Task: estimate the PET-OMat-S (machine-learned potential) result for NbTa (Pm-3m).
Answer: volume 18 Å³ per atom

Q: What does PBEsol give for F4 K3 Na1 (Pm-3m)?
A: The volume is 17 Å³ per atom.

Q: What does r2SCAN give for Mn2FeTaO6 (R3)?
A: The volume is 11 Å³ per atom.

Task: estimate the PBEsol result for inverse perovskite LiSrH3.
Answer: volume 11 Å³ per atom

Q: What does r2SCAN give for Gd1 H2 Ir1 (Cmcm)?
A: The volume is 12 Å³ per atom.

Q: What does r2SCAN give for O6 Re1 W1 (Fm-3m)?
A: The volume is 13 Å³ per atom.

Q: What does PET-OMat-S (machine-learned potential) give for LiScS2 (R-3m) (at 8 GPa)?
A: The volume is 16 Å³ per atom.

Q: What does r2SCAN give for Gd2Fe2Ru3Ga9 (I4/mmm)?
A: The volume is 16 Å³ per atom.

Q: What does r2SCANh give for NaCa3NbN4 (P-1)?
A: The volume is 16 Å³ per atom.

Task: estimate the r2SCAN result for Li2MnOSe (Pmma).
Answer: volume 13 Å³ per atom

Task: estimate the SCAN result for Al1 Ga1 P2 (P-4m2).
Answer: volume 20 Å³ per atom

Task: estimate the r2SCAN result for As2 Ba2 Mn3 Te2 (P-4m2).
Answer: volume 28 Å³ per atom

Q: What does r2SCAN give for ReAlSi (Ibam)?
A: The volume is 13 Å³ per atom.

Task: estimate the r2SCAN+U result for Cs3NiCoO5 (P1).
Answer: volume 23 Å³ per atom

Task: estimate the r2SCAN result for Cu1 Ge1 Li2 (F-43m).
Answer: volume 13 Å³ per atom

Task: estimate the r2SCANh result for Ca1 H5 La1 (P3m1).
Answer: volume 13 Å³ per atom

Task: estimate the r2SCAN+rVV10 result for sulvanite Cu3NbTe4.
Answer: volume 26 Å³ per atom

Q: What does PBEsol give for Ga1 In1 N2 (P3m1) (-3% biaxial strain in the (0001) plane)?
A: The volume is 13 Å³ per atom.

Task: estimate the r2SCAN+rVV10 result for Ba4 Cl1 I4 N1 (I222).
Answer: volume 40 Å³ per atom

Q: What does r2SCAN+rVV10 give for CaY2SbPo2 (P-3m1)?
A: The volume is 32 Å³ per atom.

Q: What does LDA give for Ag1 Bi1 Mg1 (F-43m)?
A: The volume is 24 Å³ per atom.

Q: What does PBEsol give for Ti2CSn MAX phase (-2% uniaxial strain along [0001])?
A: The volume is 14 Å³ per atom.

Q: What does PBE give for Ge1 Ir1 Ti1 (P63/mmc)?
A: The volume is 15 Å³ per atom.

Q: What does SevenNet-l3i5 (machine-learned potential) give for rhombohedral GeTe (-2% uniaxial strain along [1-100])?
A: The volume is 28 Å³ per atom.
In the lab, unstrained GeTe (Fm-3m) shows a volume of 26.81 Å³/atom (diffraction).